Formula; Symmetry; Case; Theory; Result; observed
HfGeO₄; #65; +1% isotropic strain within the (001) plane; evGW0@r²SCAN; theoretical band gap E_g 3.85 eV; -
AgMg₂AlSe₄ (silver magnesium aluminum selenide); #121; Mg-on-Ag antisite defect (Mg_Ag), in the growth limit that most favours this defect; r²SCAN+rVV10 with HSE06 band edges; defect formation energy at mid-gap 0.37 eV; -
alpha-Mg₂GeO₄; -; -; r²SCAN shifted to the HSE06 gap; "long-wavelength refractive index 1.71; electronic contribution to the dielectric constant 2.91; n(589 nm) 1.73; optical anisotropy Δn in the long-wavelength limit 0.066; 589 nm birefringence 0.069; Abbe number V_d 55"; refractive index = 1.717 (powder, at 589 nm, middle principal value, grain immersion in white light)
Hf-Ir-Au compound Hf₃Ir₂Au₃; #189; -; r2SCAN; "CIELAB lightness L* 75; a* (CIELAB colour) 6; CIE b* 1; C*_ab 6"; -